When rhombohedral Hg$_2$SeTe [R3m] (biaxial ε$_∥$ = +1.5%, (11$\bar{2}$0) plane) is calculated with PBEsol (remark: without LO-TO splitting), the ω$_{max}$(Γ) is 162 cm-1.
When monoclinic Ni$_3$PtFe$_3$Mn [Cm] is calculated with MACE-MPA-0 (machine-learned potential) (remark: not the ground state; without LO-TO splitting), the ω$_{max}$(Γ) is 262 cm-1.
We ran PBEsol on trigonal MoWTa$_2$C$_4$ [P3m1] (remark: without LO-TO splitting) and found that its ω$_{max}$(Γ) is 688 cm-1.
We ran PET-OMAD-S (machine-learned potential) on orthorhombic RuV$_5$ [Cmmm] (remark: without LO-TO splitting) and found that its ω$_{max}$(Γ) is 305 cm-1.
When tetragonal GaCuSe$_2$ [P$\bar{4}$m2] is calculated with SevenNet-l3i5 (machine-learned potential) (remark: without LO-TO splitting), the ω$_{max}$(Γ) is 242 cm-1. Experiment gives GaCuSe2 (chalcopyrite, I-42d) a highest zone-centre phonon of 273 cm⁻¹ (single crystal, E mode, Raman).
We ran r²SCAN on hexagonal NbTaLi$_2$O$_4$ [P$\bar{6}$m2] (remark: without LO-TO splitting) and found that its ω$_{max}$(Γ) is 707 cm-1.
When tetragonal Zn$_2$CuZr$_3$ [P4/mmm] is calculated with PBEsol (remark: without LO-TO splitting), the ω$_{max}$(Γ) is 194 cm-1.
When rhombohedral Ga$_2$In$_3$As$_4$Sb [R3m] is calculated with r²SCAN (remark: without LO-TO splitting), the ω$_{max}$(Γ) is 250 cm-1.
We ran PBEsol on orthorhombic CsGeBr$_3$ [Pnma] (remark: without LO-TO splitting) and found that its ω$_{max}$(Γ) is 197 cm-1. In the lab, CsGeBr3 (R3m) shows a highest zone-centre phonon of 160 cm⁻¹ (powder, unpolarised Raman).
When orthorhombic KNaAl$_2$O$_9$As$_2$ [Pnma] is calculated with r²SCAN (remark: without LO-TO splitting), the ω$_{max}$(Γ) is 966 cm-1.
When monoclinic LuSeO$_3$F [P2$_1$/m] is calculated with r²SCAN (remark: without LO-TO splitting), the ω$_{max}$(Γ) is 870 cm-1.
We ran PET-OMat-S (machine-learned potential) on BaSrGaGe [Amm2] (remark: without LO-TO splitting) and found that its ω$_{max}$(Γ) is 168 cm-1.
When L10 IrTa (+0.5% strain applied along the [100] axis) is calculated with PET-OMAD-S (machine-learned potential) (remark: without LO-TO splitting), the ω$_{max}$(Γ) is 182 cm-1.
When CaZnF4 [I41/a] is calculated with r²SCAN (remark: without LO-TO splitting), the ω$_{max}$(Γ) is 481 cm-1. Experiment gives CaZnF4 (I41/a) a highest zone-centre phonon of 474 cm⁻¹ (scheelite, single crystal, 300 K, Raman scattering).
When trigonal Al$_2$CuNi$_3$ [P3m1] is calculated with PBEsol (remark: without LO-TO splitting), the ω$_{max}$(Γ) is 375 cm-1.
We ran LDA on half-Heusler MgCuSb [F-43m] (+1.5% biaxial strain in the (001) plane) (remark: without LO-TO splitting) and found that its ω$_{max}$(Γ) is 219 cm-1.